DFT results

Ca3N8P2Si2 [P-4, tetragonal] | an estimate of Ce³⁺'s light (PBEsol ΔSCF and a learned potential's force constants) | predicted full width at half maximum of each of the two Ce³⁺ emission sub-bands at room temperature 175 meV